Simulation summary

Task: estimate the PBEsol result for tetragonal Zn2HgS3 (I-4m2) (remark: without LO-TO splitting).
Answer: top zone-centre optical mode 310 1/cm

Q: What does PBEsol give for MoAlN2 (P3m1) (remark: without LO-TO splitting)?
A: The top zone-centre optical mode is 732 1/cm.

Task: estimate the r²SCAN+rVV10 result for orthorhombic PbIF (Pnma) (remark: without LO-TO splitting).
Answer: top zone-centre optical mode 274 1/cm

Task: estimate the PBEsol result for OsO2 (P42/mnm) (+3% biaxial strain in the (001) plane) (remark: without LO-TO splitting).
Answer: top zone-centre optical mode 635 1/cm
Experimentally, unstrained OsO2 (P42/mnm) has a highest zone-centre phonon of 725 cm⁻¹ (single crystal, 295 K, Raman).

Task: estimate the PBE+D3(BJ) result for monoclinic SnZrS4 (P2/m) (uniaxial strain ∥ [001]: -1%) (remark: without LO-TO splitting).
Answer: top zone-centre optical mode 332 1/cm

Q: What does r²SCAN+rVV10 give for monoclinic NbLiI2Cl6 (P2/m) (remark: without LO-TO splitting)?
A: The top zone-centre optical mode is 370 1/cm.

Q: What does GFN1-xTB (tight binding) give for tetragonal Al4P2AsSb (P-42m) (uniaxial strain ∥ [110]: -3.6%) (remark: without LO-TO splitting)?
A: The top zone-centre optical mode is 409 1/cm.

Task: estimate the r2SCAN result for trigonal Rb3Nb3O12B2 (P31m) (remark: without LO-TO splitting).
Answer: top zone-centre optical mode 1292 1/cm

Q: What does PBEsol give for Heusler YPd2Pb (Fm-3m) (remark: without LO-TO splitting)?
A: The top zone-centre optical mode is 156 1/cm.

Task: estimate the r2SCAN result for GaPO4 (P21/c) (remark: without LO-TO splitting).
Answer: top zone-centre optical mode 1249 1/cm

Task: estimate the PBEsol result for hexagonal NbC2 (P6/mmm) (remark: without LO-TO splitting).
Answer: top zone-centre optical mode 472 1/cm

Q: What does PBE give for trigonal PdTe2 (P-3m1) (-2.4% equibiaxial strain in (0001)) (remark: without LO-TO splitting)?
A: The top zone-centre optical mode is 184 1/cm.

Task: estimate the r2SCAN result for AlB2-type YB2 (P6/mmm) (+2% uniaxial strain along [11-20], other dimensions held) (remark: without LO-TO splitting).
Answer: top zone-centre optical mode 637 1/cm

Q: What does PBEsol give for AlB2-type MgB2 (P6/mmm) (at 5 GPa) (remark: without LO-TO splitting)?
A: The top zone-centre optical mode is 706 1/cm.

Q: What does r²SCAN+rVV10 give for trigonal AlLiCs2F6 (P-3m1) (remark: without LO-TO splitting)?
A: The top zone-centre optical mode is 698 1/cm.

Task: estimate the MACE-MPA-0 (machine-learned potential) result for LaSi2Ge2 (P-3m1) (remark: without LO-TO splitting).
Answer: top zone-centre optical mode 271 1/cm

Task: estimate the PBEsol result for rocksalt SrSe (remark: without LO-TO splitting).
Answer: top zone-centre optical mode 137 1/cm
In the lab, it shows a zone-centre TO phonon of 141 cm⁻¹.

Q: What does PET-OMAD-S (machine-learned potential) give for trigonal Bi2Mg2Ca (P-3m1) (at 4 GPa) (remark: without LO-TO splitting)?
A: The top zone-centre optical mode is 253 1/cm.

Q: What does r²SCAN+rVV10 give for MgSnGeTe3 (P3m1) (remark: without LO-TO splitting)?
A: The top zone-centre optical mode is 210 1/cm.

Q: What does PET-OMat-S (machine-learned potential) give for PdNiSi4 (R-3m) (remark: without LO-TO splitting)?
A: The top zone-centre optical mode is 336 1/cm.

Task: estimate the PBEsol result for NbTiMo2 (Fm-3m) (remark: without LO-TO splitting).
Answer: top zone-centre optical mode 275 1/cm

Q: What does r2SCAN give for BeAs2O6 (C2) (remark: without LO-TO splitting)?
A: The top zone-centre optical mode is 980 1/cm.

Q: What does PBE give for 3C-SiC (remark: without LO-TO splitting)?
A: The top zone-centre optical mode is 798 1/cm.
When SiC (F-43m) is measured, the highest zone-centre phonon is 797.5 cm⁻¹ (3C (zinc blende), 292 K, FTIR reflectance).

Q: What does MEAM (force field) give for L11 CuPt (remark: without LO-TO splitting)?
A: The top zone-centre optical mode is 170 1/cm.

Task: estimate the r²SCAN+rVV10 result for hexagonal HgO (P3121) (remark: without LO-TO splitting).
Answer: top zone-centre optical mode 586 1/cm

Task: estimate the r2SCAN result for hexagonal AlBe2MgN3 (P63mc) (remark: without LO-TO splitting).
Answer: top zone-centre optical mode 1089 1/cm

Q: What does SevenNet-l3i5 (machine-learned potential) give for rhombohedral MoWC (R3m) (remark: without LO-TO splitting)?
A: The top zone-centre optical mode is 509 1/cm.

Q: What does PBEsol give for rocksalt MgSe (remark: without LO-TO splitting)?
A: The top zone-centre optical mode is 191 1/cm.

Task: estimate the PET-MAD-S 1.6 (machine-learned potential) result for tetragonal W2ZrHfN4 (I-4m2) (remark: without LO-TO splitting).
Answer: top zone-centre optical mode 490 1/cm

Task: estimate the PET-OMAD-S (machine-learned potential) result for AlYO3 (P3m1) (remark: without LO-TO splitting).
Answer: top zone-centre optical mode 726 1/cm

Q: What does PBEsol give for KTcS4 (I41/a) (remark: without LO-TO splitting)?
A: The top zone-centre optical mode is 507 1/cm.

Q: What does PBE give for rocksalt CsF (at 3 GPa) (remark: without LO-TO splitting)?
A: The top zone-centre optical mode is 138 1/cm.
In the lab, CsF (Fm-3m) shows a highest zone-centre phonon of 127 cm⁻¹ (film, far-infrared transmission).